Calculated properties

crystal; space group; system; observed; theory; remark; result
Li2MoO3(TeO3); P21/c, No. 14; -; volume = 12.17 Å³/atom (293 K, diffraction); rVV10; -; atomic volume 12 Å^3/atom
FeRuRh2Ir4; P4/mmm, No. 123; -; -; r2SCAN; With all its spins parallel, the crystal lies 14 meV per spin above this order in r2SCAN, which is far less than in the model. So its spins don't follow the model, and none of these values can be relied on; ⟨μ_spin(Fe)⟩ including induced moments 2.85 Bohr magnetons
zinc-blende InP; -; Ge-on-In substitution (Ge_In); -; r2SCAN+rVV10 with HSE06 band edges; -; "(+1/0) level relative to the valence band maximum 1.41 eV; donor ionization energy (+1/0) 0.01 eV"
BiAs3Se6; P21/m, No. 11; Br-on-Se substitution (Br_Se) (site 2 of 6), 1 out of 24; -; LDA; doubtful: it includes the strain energy of another functional's geometry; ΔE_sub -0.5 eV